DFT results

DFT (r2SCAN) predicts that Ta2NaRbO6 [Amm2] has a calculated electronic band gap of 2.79 eV.
DD-r²SCANH with spin-orbit coupling predicts that Na2BaSnS4 [I-42m] has a calculated electronic band gap of 4.53 eV. Experimentally, Na2BaSnS4 (tetragonal, I-42d) has a band gap of 3.27 eV (single crystal).
PBE+U gives VNiAuF6 [P42nm] a largest local spin magnetic moment μ_spin of 1.930 μ_B.
rev-vdW-DF2 gives a two-dimensional structure of GeBi2Te4 [R3m] (2 layers thick) (remark: doubtful) an electron work function of 5.52 eV.
DFT (r2SCAN) predicts that Sc3Hf2Pt3 [P63/mcm] has a theoretical density of 11.44 g cm⁻³, a decomposition energy ΔE_d (compound minus competing phases) of 64 meV per atom, an energy of cohesion of 6.25 eV per atom and a DOS(E_F) of 1.06 per eV per atom.
DFT (r2SCAN) predicts that BeCN2 [Cmm2] has a theoretical density of 2.09 g cm⁻³ and an energy of cohesion of 5.74 eV per atom.
DFT (r2SCAN) gives NaAuF4 [P4/mcc] (remark: without LO-TO splitting) a highest Γ-point phonon frequency of 599 1/cm.
hybrid DFT (HSE06) gives CdAlSbTe [Cc] a calculated electronic band gap of 1.75 eV.
PBEsol+DMFT at 600 K with a fixed double counting, paramagnetic gives tau-AlMn [P4/mmm] a gap in the paramagnetic DMFT spectral function of 0.0 eV, a maximum DMFT instantaneous local moment √⟨m_z²⟩ of 2.98 μ_B and a maximum persistent local magnetic moment along one axis in the paramagnetic state (DMFT) of 2.6 μ_B.
DFT-PBEsol predicts that ZnCoO2 [R-3m] (remark: not the ground state) has a density of states within about 0.4 eV of the Fermi energy of 0.603 states/eV per atom, a spin polarization around the Fermi energy of -89.89 % and a largest local spin magnetic moment μ_spin of 2.546 μ_B.
GW (G0W0 from PBE) predicts that Ti2SrBaO6 [R3m] has a calculated direct gap E_g,dir of 3.541 eV. Experiment gives Ti2SrBaO6 (alloy, Pm-3m) a smallest direct gap of 3.96 eV (film, optical transmittance).
rVV10 predicts that AuPd2In [P3m1] has an E_form of -0.05 eV per atom.